{"compound": "(001)-oriented Sn₃Se₄ surface", "space_group": "No. 12", "system": "6.2 Å thick film", "method": "r2SCAN+rVV10", "surface energy per unit area [J/m2]": 0.6}
{"compound": "RuNi₂Sr₆O₁₂", "space_group": "No. 12", "method": "r2SCAN+U", "elastic tensor component C46 [GPa]": -0.1}
{"compound": "TcNi2B2", "space_group": "C2/m", "method": "r2SCAN", "K_0 [GPa]": 287}
{"compound": "tantalum ditelluride (TaTe₂)", "space_group": "No. 166", "method": "r2SCAN+rVV10", "ε_1 at 633 nm": 2.4, "ε″(633 nm)": 6.1}
{"compound": "BaSbO3", "space_group": "C2/m", "method": "r2SCAN", "remark": "without LO-TO splitting", "ω_max(Γ) [cm⁻¹]": 606, "measured": "BaSbO3 (breathing-distorted cubic perovskite, Fm-3m): highest zone-centre phonon 672 cm⁻¹ (powder, Raman scattering)"}
{"compound": "Nb5Sb4", "space_group": "I4/m", "method": "r2SCAN", "nearest-neighbour Nb–Sb distance [Å]": 2.80, "minimum Nb–Nb interatomic distance [Å]": 2.96}
{"compound": "VIn₂O₅", "space_group": "No. 33", "method": "r2SCAN+U", "μ_0M [T]": 0.12}
{"compound": "LaH2 on InAlP2(001)", "method": "r2SCAN", "specific interfacial energy [J/m2]": -1.05}
{"compound": "In₂Ca₂SrGe", "space_group": "No. 63", "system": "neutral Ge vacancy (VGe), supercell of 36 atoms", "method": "PBEsol", "mean density of states in a window of roughly ±0.4 eV centred on E_F [states/eV per atom]": 0.528}
{"compound": "Ti₅C₄O", "space_group": "No. 166", "method": "PBEsol", "remark": "without LO-TO splitting", "ω_max(Γ) [cm⁻¹]": 709}
{"compound": "Sn2GeSi", "space_group": "I-42d", "method": "r2SCAN", "ω_max [cm⁻¹]": 345, "zone-center wavenumber ν_LO of the highest longitudinal mode [cm⁻¹]": 345, "DOS-weighted average phonon frequency ω_av [cm⁻¹]": 184, "T_D derived from the average phonon frequency [K]": 354, "largest gap in the phonon spectrum [cm⁻¹]": 89, "zero-point energy [meV/atom]": 34.3}
{"compound": "Cr₂GaRbO₈", "space_group": "No. 12", "system": "Cr vacancy (VCr)", "method": "r2SCAN with HSE06 band edges", "unpaired-spin count for q = +2": 0.00, "unpaired-spin count for q = +1": 1, "unpaired-spin count for q = 0": 0.00, "unpaired-spin count for q = -1": 1}
{"compound": "AuAgSe", "space_group": "No. 12", "method": "r2SCAN", "magnetization M [μ_B/atom]": 0.0}
{"compound": "In₇GeIrO₈", "space_group": "No. 216", "system": "p-type transport", "method": "HSE06 with spin–orbit coupling", "peak thermoelectric power factor per relaxation time at 300 K [×10¹⁰ W/(m K² s)]": 14, "peak thermoelectric power factor per relaxation time at 600 K [×10¹⁰ W/(m K² s)]": 15, "peak thermoelectric power factor per relaxation time at 900 K [×10¹⁰ W/(m K² s)]": 15}
{"compound": "(11-3)-oriented double perovskite RhZnLa₂O₆ surface", "system": "O termination above 3 O", "method": "r2SCAN", "surface relaxation Δz of the outer O atoms (relative to the slab center, outward positive) [Å]": -0.38}
{"compound": "(110)-oriented Ru₅ZrSc₄ surface", "space_group": "No. 123", "system": "6.8 Å thick film", "method": "HISS", "remark": "doubtful: it includes the strain energy of another functional's geometry", "surface energy per unit area [J/m2]": 2.4}